Calculated properties

GeO₄Ti in #12 was studied in HSE06, where its unit-cell edge length a equals 10.04 angstrom, its lattice constant b equals 3.752 angstrom, its c-axis lattice parameter equals 7.435 angstrom, its theoretical density equals 4.717 g cm⁻³, its average nearest-neighbor distance equals 1.890 angstrom and its conventional-cell β equals 111.9 degrees. AlPS₄ in #82 (-2% biaxial strain in the (001) plane) was studied in r2SCAN, where its unit-cell edge length a equals 5.478 angstrom, its c-axis lattice parameter equals 8.905 angstrom, its theoretical density equals 2.314 g cm⁻³, its average nearest-neighbor distance equals 2.084 angstrom, its d_min(P–first shell) equals 2.047 angstrom and its first-shell P bond distance (max.) equals 2.047 angstrom. α-B₆O was studied in BLYP, where its unit-cell edge length a equals 5.415 angstrom and its c-axis lattice parameter equals 12.386 angstrom. In the lab, it shows a = 5.367, c = 12.325 Å. Al₂Au₄Sr₃ in #12 was studied in r2SCAN, where its unit-cell edge length a equals 11.67 angstrom, its lattice constant b equals 4.597 angstrom and its c-axis lattice parameter equals 9.043 angstrom. Within r2SCAN, Ir incorporated on the Ru sublattice (IrRu) in Ba₂LaO₆Ru in #2 (1 in 4) (remark: not the ground state) is found to have a unit-cell edge length a of 6.031 angstrom, a lattice constant b of 6.036 angstrom, a c-axis lattice parameter of 6.066 angstrom, an average distance from the dopant site to its 6 nearest neighbors of 1.967 angstrom and a relative variation of the volume per atom of 0.156 %. Ba4Sr4Ca5 in I4/m was studied in r2SCAN, where its unit-cell edge length a equals 15.21 angstrom, its c-axis lattice parameter equals 6.077 angstrom, its theoretical density equals 2.598 g cm⁻³, its average nearest-neighbor distance equals 4.127 angstrom and its shortest interatomic distance d_min equals 4.032 angstrom. BeHg₂Te₃ in #36 was studied in HSE06, where its unit-cell edge length a equals 13.17 angstrom, its lattice constant b equals 7.623 angstrom, its c-axis lattice parameter equals 7.212 angstrom, its theoretical density equals 7.274 g cm⁻³, its average nearest-neighbor distance equals 2.570 angstrom and its average Te nearest-neighbor distance equals 2.442 angstrom. Within r2SCAN-L, chalcopyrite CuSe₂Tl is found to have a unit-cell edge length a of 5.930 angstrom and a c-axis lattice parameter of 11.935 angstrom. Experiment gives it a = 5.83 Å (chalcopyrite, 300 K). Mg7Si4O14(OH)2 in C2 was studied in optB86b-vdW, where its unit-cell edge length a equals 10.247 angstrom, its lattice constant b equals 11.658 angstrom, its c-axis lattice parameter equals 5.696 angstrom and its β equals 126.47 degrees. As₃In₇N₃Sb in #44 was studied in r2SCAN, where its unit-cell edge length a equals 4.024 angstrom, its lattice constant b equals 4.051 angstrom, its c-axis lattice parameter equals 39.41 angstrom, its theoretical density equals 6.164 g cm⁻³ and its average nearest-neighbor distance equals 2.413 angstrom. CaHf₃O₉Pb₂ in #65 was studied in r2SCAN, where its unit-cell edge length a equals 5.812 angstrom, its lattice constant b equals 17.39 angstrom, its c-axis lattice parameter equals 4.093 angstrom, its theoretical density equals 9.101 g cm⁻³, its average nearest-neighbor distance equals 2.184 angstrom and its d_min(Hf–first shell) equals 2.039 angstrom. Within r2SCAN, Ga incorporated on the Mg sublattice (GaMg) in wolframite-type MgMoO₄ (1 in 4) is found to have a unit-cell edge length a of 4.647 angstrom, a lattice constant b of 5.667 angstrom, a c-axis lattice parameter of 4.897 angstrom, an average distance from the dopant site to its 6 nearest neighbors of 2.016 angstrom and a relative variation of the volume per atom of -1.049 %. Within PBEsol, Cd₃Hg₃SSe₅ in #156 is found to have a unit-cell edge length a of 4.295 angstrom, a c-axis lattice parameter of 21.08 angstrom, a theoretical density of 6.736 g cm⁻³ and an average nearest-neighbor distance of 2.619 angstrom. Ba₃Bi₂ in #164 was studied in PBEsol, where its unit-cell edge length a equals 5.931 angstrom, its c-axis lattice parameter equals 7.323 angstrom, its theoretical density equals 6.178 g cm⁻³, its average nearest-neighbor distance equals 3.544 angstrom and its average distance from Ba to its 11 nearest neighbors equals 3.935 angstrom. Ru incorporated on the Si sublattice (RuSi) in orthorhombic S₂Si (1 in 16) was studied in r2SCAN+rVV10, where its unit-cell edge length a equals 5.522 angstrom, its lattice constant b equals 9.533 angstrom, its c-axis lattice parameter equals 5.574 angstrom, its average distance from the dopant site to its 4 nearest neighbors equals 2.235 angstrom and its relative variation of the volume per atom equals 0.577 %. Within HSE06, AgAsO₄Zn in #82 is found to have a unit-cell edge length a of 5.046 angstrom, a theoretical density of 4.865 g cm⁻³ and an average nearest-neighbor distance of 1.833 angstrom. CdGeNa₂Se₄ in #82 was studied in r2SCAN, where its unit-cell edge length a equals 6.725 angstrom and its c-axis lattice parameter equals 10.12 angstrom. Within r2SCAN, hexagonal-diamond Ge in #194 (-1.2% biaxial strain in the (11-20) plane) is found to have a unit-cell edge length a of 3.965 angstrom, a c-axis lattice parameter of 6.522 angstrom, a theoretical density of 5.386 g cm⁻³, an average nearest-neighbor distance of 2.432 angstrom, a d_min(Ge–first shell) of 2.432 angstrom and a first-shell Ge bond distance (max.) of 2.446 angstrom. Experimentally, Ge (P63/mmc) has a = 3.986, c = 6.577 Å (nanostructure, synchrotron X-ray diffraction). Experimentally, unstrained Ge (diamond cubic, Fd-3m) has a density of 5.323 g/cm³ (293 K). Within HSE06, CdKP in #194 is found to have a unit-cell edge length a of 4.402 angstrom, a c-axis lattice parameter of 10.09 angstrom, a theoretical density of 3.580 g cm⁻³ and an average nearest-neighbor distance of 2.888 angstrom. Within AM05, Cs₂CuNbSe₄ in #70 is found to have a unit-cell edge length a of 5.739 angstrom, a lattice constant b of 14.816 angstrom and a c-axis lattice parameter of 25.854 angstrom. Experiment gives it a = 5.804, b = 14.486, c = 25.418 Å (293 K, X-ray diffraction, on the paper's own axes). Within r2SCAN, NbO₈TiV₂ in #10 (at 2.5 GPa) is found to have a unit-cell edge length a of 4.573 angstrom, a lattice constant b of 3.013 angstrom, a c-axis lattice parameter of 9.121 angstrom, a theoretical density of 4.898 g cm⁻³, an average nearest-neighbor distance of 1.932 angstrom and a d_min(O–first shell) of 1.872 angstrom. Se incorporated on the Cu sublattice (SeCu) in spinel Cu₂GeO₄ (1 in 8) was studied in HSE06 (remark: not the ground state), where its unit-cell edge length a equals 5.515 angstrom, its c-axis lattice parameter equals 11.10 angstrom, its average distance from the dopant site to its 4 nearest neighbors equals 2.041 angstrom and its relative variation of the volume per atom equals 10.30 %. Within r2SCAN, Lu₅Si₃ in #193 is found to have a unit-cell edge length a of 8.187 angstrom and a c-axis lattice parameter of 6.130 angstrom. In experiments on it, a = 8.241 Å (Mn5Si3 type). Within LAK, PtTe in #166 is found to have a unit-cell edge length a of 4.048 angstrom and a c-axis lattice parameter of 21.710 angstrom. As measured, it has a = 3.963, c = 19.98 Å (diffraction). gahnite (Al₂O₄Zn) was studied in r2SCAN, where its unit-cell edge length a equals 8.079 angstrom. In the lab, it shows a = 8.091 Å (normal spinel, powder X-ray diffraction). PbCdSnTe3 in P3m1 was studied in r2SCAN, where its unit-cell edge length a equals 4.485 angstrom, its c-axis lattice parameter equals 10.92 angstrom, its theoretical density equals 7.166 g cm⁻³, its average nearest-neighbor distance equals 3.132 angstrom, its d_min(Pb–first shell) equals 3.233 angstrom and its first-shell Pb bond distance (max.) equals 3.268 angstrom. pyrite-type PdN2 in Pa-3 was studied in r2SCAN, where its unit-cell edge length a equals 5.028 angstrom. Within r2SCAN, ordered Mg₀.₂Hg₀.₄Zn₀.₄S in #160 is found to have a unit-cell edge length a of 3.984 angstrom, a c-axis lattice parameter of 49.41 angstrom, a theoretical density of 5.254 g cm⁻³ and an average nearest-neighbor distance of 2.404 angstrom. Within PBEsol, Re incorporated on the Mo sublattice (ReMo) (14-fold site) in AlMo₄Nb₂Ti in #166 (1 in 16) is found to have a unit-cell edge length a of 4.471 angstrom, a c-axis lattice parameter of 21.75 angstrom, an average distance from the dopant site to its 14 nearest neighbors of 2.905 angstrom and a relative variation of the volume per atom of -0.265 %. Pb2(VO)3(SeO3)5 in Pnma was studied in RPBE (remark: it relaxed far from the starting structure), where its unit-cell edge length a equals 18.594 angstrom, its lattice constant b equals 11.047 angstrom and its c-axis lattice parameter equals 9.312 angstrom. When Pb2(VO)3(SeO3)5 (Pnma) is measured, a = 17.013, b = 10.71, c = 9.059 Å (293 K, diffraction, on the paper's own axes). Within PBEsol, Ba₂Cu₃O₇Y in #47 is found to have a unit-cell edge length a of 3.786 angstrom, a lattice constant b of 3.859 angstrom and a c-axis lattice parameter of 11.500 angstrom. Measurements on Ba2Cu3O7Y (Pmmm) find a = 3.821, b = 3.885, c = 11.676 Å (diffraction, on the paper's own axes). Pd₂V in #71 was studied in r2SCAN, where its unit-cell edge length a equals 2.721 angstrom, its lattice constant b equals 3.766 angstrom, its c-axis lattice parameter equals 8.262 angstrom, its theoretical density equals 10.35 g cm⁻³, its average nearest-neighbor distance equals 2.681 angstrom and its d_min(V–first shell) equals 2.682 angstrom. Experimentally, Pd2V (Immm) has a = 2.75, b = 3.751, c = 8.25 Å (diffraction, on the paper's own axes).